Simulation summary

We ran r2SCAN with HSE06 band edges on a S self-interstitial in zinc sulfide (ZnS) (space group #156) (at the allowed chemical potentials that minimize its formation energy) and found that its formation energy with Fermi level at valence band top (charge +2) is 1.38 eV, its formation energy with Fermi level at valence band top (charge +1) is 1.56 eV, its formation energy with Fermi level at valence band top (charge 0) is 2.25 eV, its formation energy with Fermi level at valence band top (charge -1) is 5.77 eV and its formation energy with Fermi level at valence band top (charge -2) is 8.38 eV.
We ran DFT-PBEsol on KRbNa2ZrTe4 (space group #3) and found that its hole mass (harmonic mean over directions) is 0.861 m_e.
We ran AMSET without the carriers' screening of phonons (r2SCAN's bands fitted to HSE06's, with spin-orbit coupling) on cadmium beryllium telluride (Cd3BeTe4) (space group #215) and found that its mobility of electrons at 600 K by AMSET is 171 cm²/(V s), its Seebeck coefficient with 10¹⁹ electrons per cm³ at 600 K by AMSET is -153 μV/K, its mobility of electrons at 600 K by AMSET along the second-best axis is 171 cm²/(V s), its rate at which polar phonons scatter electrons in the pure crystal at 600 K is 65.5 per ps, its share of polar phonons in the pure crystal's scattering of electrons at 600 K is 95 % and its conductivity with 10¹⁹ electrons per cm³ at 600 K by AMSET is 202 S/cm.
We ran DFT-r2SCAN on intermetallic Sr8Rh2Pd (space group #2) and found that its magnetisation is 0.021 T and its spin polarisation at Fermi level is 4 %.
When L12 Zr3Al is calculated with vdW-DF-cx, the volume is 20.4 Å³/atom. Experiment gives it a volume of 21.18 Å³/atom (diffraction).
When Ag2AuAsSe4 (space group #82) is calculated with r2SCAN+rVV10, the reflectance (450 nm) is 38 %, the reflectance (550 nm) is 33 %, the reflectance (633 nm) is 27 % and the reflectance (650 nm) is 27 %.
When half-Heusler ZrRuTe ([111] axis strained uniaxially by +2.4%) is calculated with DFT-r2SCAN, the lowest optical phonon at the zone centre (negative if imaginary) is 170.5 cm⁻¹.
We ran r2SCAN with spin–orbit coupling on electrons in CdGa2SnAs4 (space group I-42m) (remark: The undoped crystal's own electrons and holes change the coefficient by 10 μV/K or more up to 10¹⁸ per cm³ at 600 K and up to 10¹⁸ at 900 K, and the second set's often at heavier doping and lower temperature too. Those values hang on the gap, and on giving electrons and holes the same relaxation time. r2SCAN usually makes a gap too narrow. HSE06 gives these bands a gap of 0.57 eV) and found that its Seebeck coefficient at 300 K (doping 1e+18 per cm³) is -89 μV/K and its Seebeck coefficient at 300 K (doping 1e+19 per cm³) is -35 μV/K.
When copper silver gallium bromide (CuAgGa2Br8) (space group #5) is calculated with r2SCAN+D4, the mean electronic relative permittivity is 3.565 and the long-wavelength refractive index (mean over directions) is 1.888.
We ran vdW-DF-C09 on intermetallic FeAu5Ag2 (space group #139) and found that its net moment is 0.40 μB/atom.
We ran r2SCAN+rVV10 on cesium copper protactinium sulfide (Cs2Cu2PaS4) (space group #12) and found that its volume is 24.4 Å³/atom.
When thallium copper tin bromide (Tl2CuSnBr5) (space group #36) is calculated with r2SCAN+rVV10, the nearest neighbours (Cu–Br) is 2.44 Å, the nearest neighbours (Sn–Br) is 2.75 Å and the nearest neighbours (Tl–Br) is 3.18 Å.
When melt-quenched amorphous SiO2–ZnO–Al2O3 (71.7 mol% SiO2, 19.6 mol% ZnO, 8.7 mol% Al2O3) is calculated with r2SCAN+rVV10 (remark: a learned potential made the glass), the mean Born charge (Al) is 2.72 e, the mean Born charge (O) is -1.67 e, the mean Born charge (Si) is 3.19 e and the mean Born charge (Zn) is 2.02 e.
When Sn(SH)I (space group #12) is calculated with r2SCAN+rVV10, the electron density of states mass is 0.69 m_e, the effective density of conduction states at 300 K is 1.4e+19 per cm³, the distance to the next conduction band is 0.76 eV, the hole mass is 1.3 m_e, the hole density of states mass is 3.5 m_e and the effective density of valence states at 300 K is 1.7e+20 per cm³.
When H4GeNI3 (space group #146) is calculated with rev-vdW-DF2 (remark: doubtful: it relaxed to a cell whose proportions differ from the given one's by over 8%), the mean electron mass is 0.30 m_e.
We ran DFT-r2SCAN on intermetallic RuCu3Zn4 (space group #123) and found that its width of hyperbolic range is 0.00 eV and its mean interband ε2 from 800 to 2500 nm is 41.